The first ionization potential of Yb is 603 kJ/mol.

The element Ca has a first ionization potential of 590 kJ/mol.

The first ionization potential of Pr is 528 kJ/mol.

W's first ionization potential is 759 kJ/mol.